First-principles data

We ran PET-OMat-S+D3(BJ) (machine-learned potential) on Cu₂InGaO₄ (R-3m, no. 166) and found that its Hill-averaged shear modulus G_H is 37.08 GPa, its VRH-averaged elastic modulus E is 102.0 GPa, its stiffness matrix element C11 is 177.8 GPa, its stiffness matrix element C12 is 82.13 GPa, its stiffness matrix element C13 is 102.7 GPa and its stiffness matrix element C33 is 384.2 GPa.

When Ba₃HgTa₂O₉ (P-3m1, no. 164) is calculated with hybrid DFT (HSE06), the atomic volume is 14.8 Å3/atom.

When an isolated sheet of ordered Sb₂Se₂.₅S₀.₅ (Pmn2₁, no. 31) (2 layers) is calculated with MACE-MPA-0+D3(BJ) (machine-learned potential), the energy of cleavage is 0.47 J/m^2.

We ran DFT-LDA on AgB₃P₃ (Pm, no. 6) and found that its atomic volume is 16.1 Å3/atom.

When BeGeN₂ (Cmmm, no. 65) is calculated with hybrid DFT (HSE06), the computed minimum vertical gap between the valence and conduction bands is 4.24 eV, the calculated density is 4.80 g/cm^3 and the signed distance to the hull of all other phases (positive above) is 53 meV per atom. As measured, BeGeN2 (Pmc21) has a band gap of 4.9 eV (powder, diffuse reflectance).

When Be₃TaN₃ (P-6m2, no. 187) is calculated with DFT (PBE), the atomic volume is 8.0 Å3/atom.

When K2NaAlP2 (Ibam) is calculated with vdW-DF3-opt2, the net spin moment is 0.00 μB per atom.

When ZrTaC₂ (R-3m, no. 166) is calculated with DFT (PBEsol) (remark: without LO-TO splitting), the highest phonon wavenumber at q = 0 (without LO–TO splitting) is 695 cm-1.